Calculations on monoclinic In1 N2 Sc1 (C2/c) with WC yield a hole mass (harmonic mean over directions) of 0.685 m_e and an energy relative to the C2/m order of -2.493 meV/atom.
Calculations on hcp La (P63/mmc) with revTPSS yield a density of states within about 0.2 eV of the Fermi level of 1.860 states/eV per atom.
With DFT (PBEsol), we obtain for Ti4Ta2NbMoC8 (Pm) a volume of 10.4 Å³ per atom.
Calculations on cubic elpasolite Cs2KYF6 with HSE06 hybrid DFT yield a calculated band gap of 8.61 eV.
With r²SCAN, from the optical spectrum, we obtain for Mg5HgGa3Al (R3m) a plasma energy of the free electrons of 8.54 eV.
Calculations on tetragonal Hf1 N2 V1 (P4/mmm) (-3.6% uniaxial deformation along [100]) with DFT (PBE) (remark: not the ground state) yield a lattice constant c of 4.397 Å, a density of 10.30 g/cm³, a mean distance to the nearest neighbour of 2.174 Å, a shortest distance from V to its first shell of neighbours of 2.174 Å, a longest distance from V to its first shell of neighbours of 2.199 Å and a mean transverse strain of 0.961 %.
With r2SCAN meta-GGA, we obtain for triclinic Hg1 O8 P2 Zn2 (P-1) a formation energy of -1.90 eV per atom.
With DFT (PBEsol), we obtain for W (Im-3m) a volume of 15.7 Å³ per atom. In experiments on it, the volume is 15.85 Å³/atom (298 K, diffraction).